Values from experiment

- C11H12O5 (P1, Z = 1, 291 K, diffraction): volume of the conventional unit cell (measured) 259.3 Å³, or 9.26 Å³ per atom
- BaNiO3 (hexagonal, P63/mmc, 10 atoms per cell): volume of the conventional unit cell (measured) 132 Å³, or 13.20 Å³ per atom